tetragonal LaCu$_{2}$GeP (P4/nmm)
functional: DFT (r2SCAN)
colour parameter L*: 75
CIELAB a*: -3
b*: -2
C*: 3

CuInTe$_{2}$ (001) (I$\bar{4}$2d)/GaSb (100) (F$\bar{4}$3m) junction, fit 2
functional: r2SCAN+rVV10
remark: not checked against measurements
VBO (CuInTe$_{2}$ relative to GaSb): 0.12 eV
CBO (CuInTe$_{2}$ relative to GaSb): 0.11 eV

orthorhombic Ba$_{3}$Mg$_{4}$Sn$_{4}$ (Immm)
functional: DFT (r2SCAN)
DOS at E$_{F}$: 0.11 per eV per atom

amorphous In88W12 oxide
functional: r2SCAN+rVV10
remark: a learned potential made the glass
vibrational specific heat (harmonic, T = 500 K): 0.403 J/g·K
vibrational specific heat (harmonic, T = 600 K): 0.415 J/g·K

monoclinic Na$_{2}$CuSbS$_{3}$ (P2$_{1}$/c)
functional: DFT (r2SCAN)
effective electron mass at 4° to the a direction: 0.13 m_0
electron effective mass along the b axis: 1.6 m_0
m$_{e}$* at 4° from the ab-plane normal: 2.1 m_0

tetragonal ScZnGa$_{2}$ (P4/mmm)
functional: DFT (r2SCAN)
principal component of the electric field gradient at the scandium site: -0.02 ×10²¹ V/m²
principal component of the electric field gradient at the zinc site: 2.48 ×10²¹ V/m²
Zn quadrupolar asymmetry parameter η$_{Q}$: 0.00
unsigned quadrupole coupling constant (QCC) of Zn: 7.31 MHz
highest Zn NQR frequency: 2.19 MHz
principal component of the electric field gradient at the gallium site: 6.84 ×10²¹ V/m²

cubic yttrium(III) oxide (Ia$\bar{3}$), nickel hopping between interstitial positions, bixbyite, neutral charge state
functional: DFT (r2SCAN)
E$_{mig}$ for 3D diffusion: 1.58 eV

CuAu(101) on TiSi2(001) (C49 structure)
functional: r2SCAN+rVV10
reversible work per unit area to separate the interface into two free surfaces: 2.67 J/m^2
work of adhesion (lesser of the work of separation and twice the metal surface energy): 2.67 J/m^2
interfacial distance: 2.02 angstrom

orthorhombic Ba$_{3}$Gd$_{2}$P$_{4}$S$_{16}$ (Pbcn)
functional: r2SCAN+rVV10
cohesive energy: 4.54 eV per atom

monoclinic Fr$_{2}$Mg$_{2}$Po$_{3}$ (C2/m)
functional: r2SCAN+rVV10 shifted to the HSE06 gap
calculated absorption onset energy minus bandgap: 0.71 eV
photon energy at which the direct absorption coefficient reaches 10 μm⁻¹: 3.03 eV
coefficient of direct absorption for 589 nm light: 1.3 per μm
theoretical maximum power conversion efficiency of a 0.5 μm thick solar cell from direct absorption: 19.6 %

InGaSb$_{2}$ (001) (P$\bar{4}$m2) [zincblende (100)] deposited on Te (10$\bar{1}$0) (P3$_{1}$21)
functional: r2SCAN+rVV10
work per unit area to separate the interface into two free surfaces: 0.44 J/m^2
shortest film–substrate distance: 2.86 angstrom
interface dipole: -0.18 eV

monoclinic Sr$_{3}$PdZn$_{3}$ (C2/m)
functional: DFT (r2SCAN)
Fermi-level DOS projected onto Sr 4d orbitals (per eV per Sr atom): 0.74
Fermi-level DOS projected onto Pd 4d orbitals (per eV per Pd atom): 0.12
Fermi-level DOS projected onto Zn 3d orbitals (per eV per Zn atom): 0.005

orthorhombic InGa$_{2}$N$_{3}$ (Cmc2$_{1}$)
functional: hybrid DFT (HSE06)
high-frequency dielectric constant: 5.67
refractive index (RI): 2.38
linear birefringence: 0.029
reflectivity below the band gap: 0.167
electronic polarizability: 11.0 Å³ per formula unit
observed: InGa2N3 (alloy, P63mc): electronic permittivity 5.48 (film, NIR-UV spectroscopic ellipsometry)

trigonal NbZrSTe$_{3}$ (P3m1)
functional: r2SCAN+rVV10
E$_{f}$: -0.89 eV per atom

cubic ScNi$_{2}$Al (Fm$\bar{3}$m)
functional: DFT (r2SCAN)
λ$_{ep}$: 0.30
Σλ_ν/λ for the three lowest phonon branches (ν = 1–3): 61 %
superconducting T$_{c}$: 0.00 K
anisotropic superconducting transition temperature: 0.00 K
phonon-enhanced Sommerfeld coefficient: 6.6 mJ/(K² mol of formula units)
sum of the spin-up and spin-down DOS at the Fermi energy: 0.54 per eV per atom

rhombohedral Sc$_{2}$Zr$_{5}$O$_{13}$ (R3)
functional: DFT (r2SCAN)
linear pressure coefficient of E$_{g}$: 13.8 meV/GPa
calculated hydrostatic deformation potential of the gap (dE_g/dlnV): -2.91 eV
calculated volume deformation potential of the minimum direct band gap: -3.41 eV
bulk modulus: 211 GPa

cubic NiMnTe (F$\bar{4}$3m)
functional: DFT (r2SCAN)
3d orbital population per Ni atom (occupied states): 9.0
band center ε_3d − E$_{F}$ of occupied Ni states: -2.50 eV
3d orbital population per Mn atom (occupied states): 5.5
band center ε_3d − E$_{F}$ of occupied Mn states: -3.59 eV
5s orbital population per Te atom (occupied states): 1.8
band center ε_5s − E$_{F}$ of occupied Te states: -13.20 eV

Zr3VFe8 (R3m)
functional: DFT (r2SCAN)
principal component of the electric field gradient at the vanadium site: 0.18 ×10²¹ V/m²
V quadrupolar asymmetry parameter η$_{Q}$: 0.00
unsigned quadrupole coupling constant (QCC) of V: 0.220 MHz
highest V NQR frequency: 0.047 MHz

Ca4Ni3Cu (Pmm2)
functional: DFT (r2SCAN)
absorption cross section per unit volume of a small sphere in water from 400 to 700 nm: 21 μm²/μm³
absorption cross section per unit volume of a small sphere in water from 700 to 1350 nm: 7.4 μm²/μm³

orthorhombic TlInO$_{2}$ (Ima2)
functional: HSE06+BSE
binding energy E$_{bind}$ of the lowest momentum-direct exciton: 0.418 eV

triclinic Ni$_{3}$Pt$_{2}$ (P$\bar{1}$)
functional: DFT (r2SCAN)
μ_0M_s: 0.59 T
degree of spin polarisation at the Fermi energy: -66 %

HfScCu (I4mm)
functional: DFT-PBEsol
lowest zone-centre optic mode frequency (negative when imaginary): 126.0 1/cm

TaSi$_{2}$ (0001) (P6$_{4}$22)/LaOS (111) (Cmce) interface
functional: r2SCAN+rVV10 with HSE06 band edges
remark: this method failed a lab check: a barrier's change between two metals on one substrate
n-SBH: 1.68 eV
p-SBH: 0.84 eV

monoclinic Tl$_{2}$BiFeO$_{6}$ (C2/c)
functional: r2SCAN+U
hull distance: 126 meV/atom
density: 8.47 g/cm3
spin-orbit-corrected formation energy per atom: -1.022 eV per atom

MoO$_{2}$ (10$\bar{1}$) (P2$_{1}$/c) deposited on NiAl (110) (Pm$\bar{3}$m)
functional: r2SCAN+rVV10
work per unit area to separate the interface into two free surfaces: 1.80 J/m^2
shortest film–substrate distance: 1.79 angstrom
ΔΦ (MoO$_{2}$ relative to NiAl): -0.06 eV

Sr2FeMoO6 (C2/m)
functional: r2SCAN+U
average net Bader charge per Sr atom: 1.63 e
average net Bader charge per Fe atom: 1.90 e
average net Bader charge per Mo atom: 2.65 e
average net Bader charge per O atom: -1.30 e

monoclinic Rb$_{3}$LaPu$_{2}$Se$_{6}$ (C2/m)
functional: r2SCAN+rVV10
valence-band effective DOS at room temperature: 2.9e+19 cm⁻³
energy offset ΔE to the next same-spin valence band: 0.03 eV
E$_{VBM}$ − E$_{VBM}$(opposite spin): 1.26 eV

orthorhombic CuPdSbS$_{3}$ (P2$_{1}$2$_{1}$2$_{1}$), copper antisite on the palladium site, at the allowed chemical potentials that minimize its formation energy
functional: r2SCAN with HSE06 band edges
defect formation energy with E$_{F}$ halfway between the VBM and CBM: 0.35 eV

Ni$_{x}$Mg$_{1-x}$WO$_{4}$ (x = 0.75) (P2/c), substitutionally disordered alloy
functional: hybrid DFT (HSE06)
calculated bandgap: 4.14 eV

GdTaO$_{4}$ (001) (P2/c) deposited on HfZrO$_{4}$ (001) (P$\bar{1}$) [baddeleyite (001)]
functional: r2SCAN+rVV10
work per unit area to separate the interface into two free surfaces: 2.80 J/m^2
shortest film–substrate distance: 2.19 angstrom
interface dipole: -0.19 eV

orthorhombic SnICl (Pmn2$_{1}$)
functional: hybrid DFT (HSE06)
calculated bandgap: 2.76 eV

rhombohedral BaGe(SO$_{4}$)$_{2}$ (R$\bar{3}$m)
functional: DFT (r2SCAN)
remark: has imaginary modes
maximum imaginary frequency in the phonon spectrum (given as negative): -155 1/cm
largest phonon frequency in the Brillouin zone: 1226 1/cm
frequency of the highest longitudinal optical (LO) mode at the Γ point: 1226 1/cm